compound	space group	method	remark	result
K₂Fe(SO₄)₂·6H₂O	P2₁/c, no. 14	r2SCAN+U	-	electron density of states mass 11 m_e; effective density of conduction states at 300 K 9.8e+20 per cm³; distance to the next conduction band of its spin 0.00 eV; distance to the conduction bottom of the other spin 0.01 eV; hole density of states mass 23 m_e; effective density of valence states at 300 K 2.8e+21 per cm³
YSb₃Te₆	P2₁/m, no. 11	derived from G0W0 from HSE06	-	widening of HSE06's gap by G0W0 0.16 eV
film of LuRh₂(110) on rhombohedral GeTe(11-20)	-	r2SCAN+rVV10 with HSE06 band edges	this method failed a lab check: a barrier's change between two metals on one substrate	electron barrier 0.681 eV
Ba2HfO4	I4/mmm	an estimate of Ce³⁺'s light (PBEsol ΔSCF and a learned potential's force constants)	-	estimated Stokes shift of Ce³⁺ 0.34 eV; estimated width of each of Ce³⁺'s two emission bands at 300 K 239 meV
RaIrF₆	R-3m, no. 166	r2SCAN	-	magnetic moment 0.12 μB/atom
Ag₄MnTe₄	I-42m, no. 121	r2SCAN+rVV10	-	field gradient Vzz (Mn) -0.30 ×10²¹ V/m²; field gradient's asymmetry (Mn) 0.24; quadrupole coupling size (Mn) 2.42 MHz; highest NQR line (Mn) 0.717 MHz; field gradient Vzz (Te) 9.59 ×10²¹ V/m²; field gradient's asymmetry (Te) 0.03
ScTaCo₂Bi₂	Pmn2₁, no. 31	r2SCAN	-	volume 18.9 Å³/atom
CaSnF₆	P4₂/mcm, no. 132	r2SCAN+rVV10	-	magnetic moment 0.00 μB/atom